First-principles data

DFT-LDA run on In(001) slab (Im-3m), 7.4-Å-thick slab (remark: doubtful: it includes the strain energy of another functional's geometry) finished: surface energy per unit area = 0.56 J m⁻²; vs experiment: In (I4/mmm): mean surface energy = 0.674 J/m² (high temperature, near melting point)
DFT-LDA run on wurtzite AlN (P63mc), -0.75% (0001) biaxial strain finished: volume = 10.2 Å3/atom; vs experiment: unstrained AlN (P63mc): volume = 10.43 Å³/atom (diffraction)
r2SCAN meta-GGA run on Sc2NF (R-3m) finished: ΔE_f = -2.30 eV/atom
r2SCAN meta-GGA run on Fe2Ni3O6 (C2/m) finished: magnetization M = 0.36 μ_B/atom
r2SCAN meta-GGA run on Rh9Ca2B6 (P6/mmm) finished: volume = 13.5 Å3/atom
r2SCAN meta-GGA run on InNaH4 (I41/a) finished: D_calc = 2.96 g/cm³, energy above the lowest-energy combination of other phases = 68 meV atom⁻¹, cohesive energy per atom = 2.18 eV/atom
r2SCAN meta-GGA run on Cs2Mo3O12Se (P63) finished: D_calc = 4.70 g/cm³, energy above the lowest-energy combination of other phases = -33 meV atom⁻¹, cohesive energy per atom = 5.05 eV/atom
r2SCAN meta-GGA run on In2Pd (Fm-3m) finished: volume = 21.8 Å3/atom
HSEsol run on LuScCl3 (C2/m) finished: theoretical smallest direct band-gap energy E_g,dir = 1.46 eV, D_calc = 4.42 g/cm³, energy above the lowest-energy combination of other phases = -14 meV atom⁻¹
PET-OMAD-S (machine-learned potential) run on Al2NiCu (Fm-3m) finished: bulk modulus = 140 GPa
r2SCAN+rVV10 run on CoSrN (Cmcm) finished: ΔE_f = -0.61 eV/atom
the Bethe-Salpeter equation (on r2SCAN's bands) run on S3Br2 (P2/c) finished: Bethe-Salpeter binding energy E_b of the first singlet exciton = 0.276 eV